Calculated properties

tetragonal YCo4P2 (space group P42/mnm, No. 136) was studied in DFT (r2SCAN) (remark: the magnetic order is undecided), where its maximum local magnetic moment equals 1.50 Bohr magnetons, its magnetization equals 0.72 T, its absolute DOS spin polarization at EF equals 11 % and its E(lowest non-FM order) − E(FM) equals 3 meV per magnetic atom.

Within DFT-PBE, Gd2Pt17 (space group R-3m) is found to have a maximum local magnetic moment of 6.92 Bohr magnetons, a magnetization of 0.47 T, an absolute DOS spin polarization at EF of 0.0 % and an E(lowest non-FM order) − E(FM) of 0.0 meV per magnetic atom.

Within DFT (r2SCAN), tetragonal Ca2MnAlAsO3 (space group P4/nmm, No. 129) is found to have a maximum local magnetic moment of 3.58 Bohr magnetons, a magnetization of 0.00 T and an E(lowest non-FM order) − E(FM) of -527 meV per magnetic atom.

monoclinic Na2FeO3 (space group C2, No. 5) was studied in hybrid DFT (HSE06), where its maximum local magnetic moment equals 4.02 Bohr magnetons, its magnetization equals 0.00 T and its E(lowest non-FM order) − E(FM) equals -8 meV per magnetic atom.

Within r2SCAN+U, orthorhombic LaMnO3 (space group Pnma, No. 62) is found to have a maximum local magnetic moment of 3.51 Bohr magnetons, a magnetization of 0.77 T and an absolute DOS spin polarization at EF of 100 %. Experimentally, it has an ordered moment of 3.87 μB (for Mn).

monoclinic Cu3O4 (space group C2/m, No. 12) was studied in r2SCAN+rVV10 (remark: the magnetic order is undecided), where its maximum local magnetic moment equals 0.26 Bohr magnetons, its magnetization equals 0.16 T, its absolute DOS spin polarization at EF equals 53 % and its E(lowest non-FM order) − E(FM) equals 0.0 meV per magnetic atom.

Within DFT (r2SCAN), orthorhombic MgGaCrS4 (space group Imma, No. 74) is found to have a maximum local magnetic moment of 2.76 Bohr magnetons, a magnetization of 0.00 T and an E(lowest non-FM order) − E(FM) of -10 meV per magnetic atom.

Within DFT (r2SCAN), orthorhombic TiFeGe (space group Pnma, No. 62) is found to have a maximum local magnetic moment of 2.49 Bohr magnetons, a magnetization of 0.55 T, an absolute DOS spin polarization at EF of 43 % and an E(lowest non-FM order) − E(FM) of 44 meV per magnetic atom.

orthorhombic AgVCl4 (space group Fdd2, No. 43) was studied in r2SCAN+rVV10, where its maximum local magnetic moment equals 1.73 Bohr magnetons, its magnetization equals 0.00 T and its E(lowest non-FM order) − E(FM) equals -40.6 meV per magnetic atom.

orthorhombic Ba2MnScO5 (space group Pnma, No. 62) was studied in r2SCAN+U, where its maximum local magnetic moment equals 3.29 Bohr magnetons, its magnetization equals 0.00 T and its E(lowest non-FM order) − E(FM) equals -3 meV per magnetic atom.

Within DFT (r2SCAN), tetragonal EuGa2H8 (space group I4/m, No. 87) is found to have a maximum local magnetic moment of 6.73 Bohr magnetons, a magnetization of 0.46 T and an E(lowest non-FM order) − E(FM) of 2 meV per magnetic atom.

Within PBE+U, triclinic FeRuF6 (space group P-1, No. 2) is found to have a maximum local magnetic moment of 3.47 Bohr magnetons, a magnetization of 0.00 T and an E(lowest non-FM order) − E(FM) of -6 meV per magnetic atom.

Within DFT (r2SCAN), cubic Ag2ReCl6 (space group Fm-3m, No. 225) is found to have a maximum local magnetic moment of 1.75 Bohr magnetons, a magnetization of 0.00 T and an E(lowest non-FM order) − E(FM) of -40 meV per magnetic atom.

triclinic LiSrCu2F7 (space group P1, No. 1) was studied in DFT (r2SCAN) (remark: the magnetic order is undecided), where its maximum local magnetic moment equals 0.76 Bohr magnetons, its magnetization equals 0.00 T and its E(lowest non-FM order) − E(FM) equals -24.4 meV per magnetic atom.

Within r2SCAN+U, cubic Na3FeF6 (space group Fm-3m, No. 225) is found to have a maximum local magnetic moment of 4.08 Bohr magnetons, a magnetization of 0.00 T and an E(lowest non-FM order) − E(FM) of -1 meV per magnetic atom.

Within DFT (r2SCAN), hexagonal Ti4Cu3 (space group P6/mmm, No. 191) is found to have a maximum local magnetic moment of 0.23 Bohr magnetons, a magnetization of 0.00 T, an absolute DOS spin polarization at EF of 0.0 % and an E(lowest non-FM order) − E(FM) of -1 meV per magnetic atom.